First-principles data

r2SCAN+rVV10 gives Ac4SbBr5 (space group C2/m) an energy above hull (E_hull) of 127 meV atom⁻¹, a cohesive energy per atom of 4.33 eV per atom, an electronic DOS g(EF) of 0.29 per eV per atom, a band value of the electronic specific heat coefficient of 6.9 mJ/(mol K²), a mass density of 6.32 g/cm^3 and a formation energy with SOC of -1.759 eV per atom.

r2SCAN gives CaMgAuAl (space group Amm2) an energy above hull (E_hull) of 15 meV atom⁻¹, a cohesive energy per atom of 3.27 eV per atom, an electronic DOS g(EF) of 0.35 per eV per atom, a band value of the electronic specific heat coefficient of 3.28 mJ/(mol K²), a mass density of 5.47 g/cm^3 and a formation energy with SOC of -0.594 eV per atom.

PBEsol+DMFT gives palladium silicide (Pd2Si) (space group Fm-3m, No. 225) an electronic heat capacity coefficient of 4.050 mJ/(mol K²). As measured, Pd2Si (P-62m) has a Sommerfeld coefficient of 1.659 mJ/(mol K²) (low-temperature specific heat).

r2SCAN, harmonic predicts that LiBeVO4 (space group I-4, No. 82) has an ω_upper/ω_lower of the lowest phonon gap (r2SCAN, 1 if none) of 1.29, an E_ZPE (r2SCAN) of 87.3 meV atom⁻¹ and a r2SCAN phonon entropy Sph(298 K) of 101.5 J/(mol K).

LDA gives vanadium (V) (space group Im-3m, No. 229) (relaxed from bcc) a direction-averaged CLTE at room temperature of 7.746 10⁻⁶/K, an average Grüneisen parameter at room temperature of 1.513, a molar heat capacity at constant pressure and 300 K of 24.51 J/(mol K) and an entropy at 298.15 K of 29.95 J/(mol K). Experimentally, it has a linear thermal expansion coefficient of 8.3 10⁻⁶/K (286 to 373 K), a Grüneisen parameter of 1.29 (at normal volume (V/V0 = 1)), a heat capacity of 24.5 J/(mol K) (bcc, 273 to 373 K) and a standard entropy of 28.9 J/(mol K) (298.15 K, evaluated compilation).

r2SCAN+rVV10 gives TaNb2Se6 (space group C2/m, No. 12) an energy above hull (E_hull) of 31 meV atom⁻¹, a cohesive energy per atom of 5.19 eV per atom, an electronic DOS g(EF) of 0.42 per eV per atom, a band value of the electronic specific heat coefficient of 8.91 mJ/(mol K²), a mass density of 6.99 g/cm^3 and a formation energy with SOC of -0.955 eV per atom.

r2SCAN predicts that CaLaO2(O2) (space group Cm, No. 8) has a vibrational entropy at 100 K of 43.2 J/(mol K), a vibrational entropy at 200 K of 105.0 J/(mol K), a vibrational entropy at 298 K of 151.8 J/(mol K), a vibrational entropy at 600 K of 246.0 J/(mol K) and a vibrational entropy at 1000 K of 319.8 J/(mol K).

r2SCAN predicts that KNaAl2O(AsO4)2 (space group Pnma, No. 62) has a vibrational entropy at 50 K of 22 J/(mol K), a vibrational entropy at 100 K of 76 J/(mol K), a vibrational entropy at 200 K of 186 J/(mol K), a vibrational entropy at 298 K of 282 J/(mol K), a vibrational entropy at 600 K of 496 J/(mol K) and a vibrational entropy at 1000 K of 675 J/(mol K).